DFT results

Formula  Symmetry  Case  Method  Remark  Result  experimental value
Ra3CaAm2O9  P-3m1  -  r²SCAN  -  spacing between the uppermost valence band and the next one of like spin 0.09 eV  -
tetragonal La$_2$Pd$_3$AuSb$_4$ (lanthanum palladium gold antimonide)  P-4m2  -  r²SCAN  -  nearest-neighbour Pd–Sb distance 2.60 angstrom; nearest-neighbour Au–Sb distance 2.74 angstrom; nearest-neighbour La–Pd distance 3.49 angstrom  -
monoclinic K$_2$Li$_2$CdF$_6$ (potassium lithium cadmium fluoride)  C2/m  -  r²SCAN  -  formation energy from the elements -2.85 eV per atom  -
rhombohedral TiPd$_4$Al$_3$ intermetallic  R-3m  -  EAM (force field)  without LO-TO splitting  highest optical phonon frequency at Γ 231 cm^-1  -
trigonal BaYPt$_2$Zn$_2$ intermetallic  P-3m1  -  r²SCAN  -  interband contribution to ε$_2$ at 0.5 eV 36; interband contribution to ε$_2$ at 0.75 eV 26; interband contribution to ε$_2$ at 1 eV 23; interband contribution to ε$_2$ at 1.25 eV 21; interband contribution to ε$_2$ at 1.5 eV 18; interband contribution to ε$_2$ at 2 eV 15  -
hexagonal V$_{12}$P$_7$ (vanadium phosphide)  P-6  -  r²SCAN  -  real part ε$_1$ of the complex permittivity for 633 nm light -3.5; imaginary part of the relative permittivity at 633 nm 28  -
orthorhombic TiV$_4$Ir$_5$ intermetallic  Pmma  -  r²SCAN  -  d ln μ/d ln V of the magnetic moment μ 6.93; bulk modulus 272 GPa  -
rock salt ytterbium(II) sulfide  Fm-3m  -  MS2  -  shear modulus of a randomly oriented polycrystal 57.8 GPa; Young's modulus (isotropic average) 138 GPa; Poisson coefficient ν in the isotropic approximation 0.195; elastic stiffness constant C$_{11}$ 199 GPa; elastic stiffness constant C$_{12}$ 13.7 GPa; elastic stiffness constant C$_{13}$ 13.7 GPa  -
Rb2Ag2NpTe4  C2/m  -  r2SCAN+rVV10  -  rubidium electric field gradient (V$_{zz}$) -1.43 ×10²¹ V/m²; rubidium electric field gradient (EFG) asymmetry parameter 0.04; magnitude of the Rb quadrupole coupling constant 4.62 MHz; max. NQR freq. (Rb) 2.31 MHz; silver electric field gradient (V$_{zz}$) -0.98 ×10²¹ V/m²; silver electric field gradient (EFG) asymmetry parameter 0.37  -
tetragonal Pd$_7$InSi$_2$ (palladium indium silicide)  I4/mmm  -  r²SCAN  -  bulk modulus K 169 GPa  -
tetragonal beryllium selenide (BeSe)  P4$_2$/mnm  -2% uniaxial strain along [001]  GFN1-xTB (tight binding)  without LO-TO splitting  highest optical phonon frequency at Γ 621 cm^-1  BeSe (F-43m): highest zone-centre phonon = 501 cm⁻¹ (film, Raman scattering)
RaSr2OsO6(O2)  P2/m  189Os Mössbauer spectrum  r²SCAN  -  Os Mössbauer isomer shift with respect to the ¹⁸⁹Ir source -2.64 mm/s  -